PBE+D3 predicts that MgZnTe2 [P-4m2] has an atomic volume of 31.3 Å³ per atom.

LDA predicts that tetragonal Ga3InP4 [P-4m2] has an atomic volume of 20.8 Å³ per atom.

PBEsol predicts that Pd (palladium) (4 GPa) has an atomic volume of 14.3 Å³ per atom. As measured, Pd (Fm-3m) at ambient pressure has a volume of 14.75 Å³/atom (diffraction).

PBE predicts that orthorhombic DyPdSn2 [Cmcm] has an atomic volume of 23.0 Å³ per atom.